Computed values

triclinic ordered InTe0.5S2.5 in P1, no. 1; r2SCAN+rVV10 and r2SCAN; Frohlich constant for electrons 2.45; polaronic binding energy of a conduction electron 59 meV; electron polaron effective mass 1.8 m_0; mean LO phonon frequency ωLO 24 meV
Ta3O8 in Pmma; r2SCAN; net spin magnetisation including spin-orbit coupling 0.99 μB per formula unit
hexagonal rhodium monoboride in P63/mmc, no. 194, holes; HSE06 + SOC; Seebeck coefficient S at T = 900 K and doping concentration 1e+18 cm⁻³ 0 μV K⁻¹; Seebeck coefficient S at T = 900 K and doping concentration 1e+19 cm⁻³ 0 μV K⁻¹; Seebeck coefficient S at T = 900 K and doping concentration 1e+20 cm⁻³ -1 μV K⁻¹; Seebeck coefficient S at T = 900 K and doping concentration 1e+21 cm⁻³ -1 μV K⁻¹
perovskite strontium hafnium sulfide in Pnma, no. 62, v_{Hf} center, in the growth that favours it most; r2SCAN with HSE06 band edges; charge-state +4 formation energy (EF at the VB maximum) -0.33 eV; charge-state +3 formation energy (EF at the VB maximum) 0.41 eV; charge-state +2 formation energy (EF at the VB maximum) 0.67 eV; charge-state +1 formation energy (EF at the VB maximum) 1.75 eV; charge-state 0 formation energy (EF at the VB maximum) 2.15 eV; charge-state -1 formation energy (EF at the VB maximum) 3.94 eV
orthorhombic lead bismuth oxyiodide in Cmcm, no. 63; AMSET (on r2SCAN's bands); μn (photodiode) 24.8 cm²/(V s); μp in the photodiode 4.8 cm²/(V s)
monoclinic Ir13O26(O2) in P2/m, no. 10; r2SCAN (remark: the magnetic order is undecided); magnetization M 0.00 μB/atom
hexagonal Er2Ni12As7 in P-6, no. 174; r2SCAN; interband part of Im ε(ω) at a photon energy of 0.5 eV 84; interband part of Im ε(ω) at a photon energy of 0.75 eV 51; interband part of Im ε(ω) at a photon energy of 1 eV 40; interband part of Im ε(ω) at a photon energy of 1.25 eV 28; interband part of Im ε(ω) at a photon energy of 1.5 eV 21; interband part of Im ε(ω) at a photon energy of 2 eV 16
hexagonal MoNi2Al in P63/mmc, no. 194; SevenNet-0 (machine-learned potential); K0 166 GPa
tetragonal Ag2InGaSe4 in I-4, no. 82, negative charge carriers (e⁻); HSE06 + SOC; Seebeck coefficient S at T = 600 K and doping concentration 1e+18 cm⁻³ -309 μV K⁻¹; Seebeck coefficient S at T = 600 K and doping concentration 1e+19 cm⁻³ -136 μV K⁻¹; Seebeck coefficient S at T = 600 K and doping concentration 1e+20 cm⁻³ -43 μV K⁻¹
La2IrIn8 in P4/mmm, neutral In-on-La antisite, 33-atom cell; r2SCAN; D(E) averaged from about 0.4 eV below to about 0.4 eV above EF 0.408 states/eV per atom
chi-WCo3, -0.8% biaxial strain in the (10-10) plane; PET-OMat-S (machine-learned potential); E_strained − E_unstrained 2.390 meV atom⁻¹; direction-averaged in-plane stress σip (positive for tension) -4.181 GPa
tetragonal BaSr2AlO4F in I4/mcm, no. 140, Cl_{O} center, in the growth that favours it most; r2SCAN with HSE06 band edges; charge-state +1 formation energy (EF at the VB maximum) -1.49 eV
monoclinic lithium zinc germanate in Pc, no. 7; r2SCAN; elastic constant C11 157 GPa; elastic constant C12 55.6 GPa; elastic constant C13 53.4 GPa; elastic constant C22 167 GPa; elastic constant C23 69.6 GPa; elastic constant C33 139 GPa
tetragonal MnCuAu in I4mm, no. 107; r2SCAN; density of states at the Fermi level with spin-orbit coupling 0.27 per eV per atom
Ca2V2S3O3 in Fmm2; PET-OMat-S (machine-learned potential) (remark: not the ground state; doubtful: it relaxed to a cell whose proportions differ from the given one's by over 8%); V/N 16.4 A^3/atom
Ca3Pt2Sb3 in Cmcm; r2SCAN; maximum ρλ over the transport axes 46.0 ×10⁻¹⁶ Ω m²
trigonal Na3In2GaO6 in P-31m, no. 162, +1% uniaxial strain along [0001]; PBEsol; static dielectric constant ε0 12.9
rhombohedral BiTlF6 in R-3, no. 148; PBEsol; V/N 19.4 A^3/atom
orthorhombic Hf3TiIn in Cmcm, no. 63; r2SCAN+SOC (remark: doubtful: it includes the strain energy of another functional's geometry); formation enthalpy -0.10 eV atom⁻¹
tetragonal Rb3Mn2Br2Cl5 in I4/mmm, no. 139; HSE06; magnitude of the largest Mn magnetic moment within atomic spheres 4.46 μ_B
trigonal Hg3SSe2 in P3m1, no. 156, +1% uniaxial strain along [0001]; CAM-B3LYP; theoretical E_gap 2.21 eV
sigma-Ta2Al in P42/mnm; rVV10; formation enthalpy -0.24 eV atom⁻¹; vs measured: formation enthalpy = -34.2 kJ/mol, or -0.118 eV/atom (298 K, Knudsen effusion mass spectrometry)
orthorhombic sodium magnesium fluoride in Pnma, no. 62, holes; HSE06 + SOC (remark: The holes are so heavy that they may hop rather than move in bands, which the calculation assumes); peak thermoelectric power factor per relaxation time at 300 K 16 ×10¹⁰ W/(m K² s); peak thermoelectric power factor per relaxation time at 600 K 16 ×10¹⁰ W/(m K² s); peak thermoelectric power factor per relaxation time at 900 K 16 ×10¹⁰ W/(m K² s)
Suzuki-type Li6VCl8; r2SCAN+U shifted to the HSE06 gap; photon energy hν at the 10 per micron onset of direct absorption 7.23 eV; direct contribution to the absorption coefficient at 589 nm 0.00 per μm; ideal PCE at 0.5 μm absorber thickness (direct transitions only) 0.0 %
monoclinic Hf4AsTe5 in C2/m, no. 12; r2SCAN+rVV10; free-carrier plasma frequency 2.35 eV; root-mean-square Fermi velocity 4.41 ×10⁵ m/s; λ × ρ0 41.9 ×10⁻¹⁶ Ω m²; minimum plasma energy ħω_p 1.25 eV; maximum plasma energy ħω_p 3.31 eV; best-axis ρλ 21.4 ×10⁻¹⁶ Ω m²
tetragonal Sr2PdPt3Sb4 in P-4m2, no. 115; r2SCAN; D_calc 9.61 g/cc
monoclinic Ba3SrPt in C2/m, no. 12; r2SCAN+rVV10; saturation magnetic polarisation Js 0.019 T; spin polarization ratio at the Fermi level 22 %
CaRh3Ga2 in P6/mmm; r2SCAN; maximum ρλ over the transport axes 23.1 ×10⁻¹⁶ Ω m²
hexagonal CaZn5 in P6/mmm, no. 191, (10-10) facet, half a layer of Zn termination above CaZn; r2SCAN; electron work function 3.76 eV
tetragonal Sc2MoO6 in P42/mnm, no. 136; perturbation theory (r2SCAN); ε_inf specified in the AMSET settings 5.7
MgBiSe2Br in C2/m; r2SCAN; theoretical minimum direct band gap 2.312 eV
wurtzite ZnO in P63mc, +2.4% biaxial strain in the (10-10) plane; PBEsol; V/N 12.0 A^3/atom; vs measured: unstrained ZnO (P63mc): volume = 11.90 Å³/atom (293 K, diffraction)